Experimental results

| composition | unit-cell volume [Å³], experimental |
|---|---|
| Sr5B4TeO14 (P4/mnc, 48 atoms per cell, 293 K, diffraction) | 600.8 |
| NiP3 (skutterudite, Im-3, 32 atoms per cell) | 477.4 |
| AgCON (P21/m, Z = 2, diffraction) | 119.1 |
| VPO4 (Cmcm, 24 atoms per cell, diffraction) | 255.6 |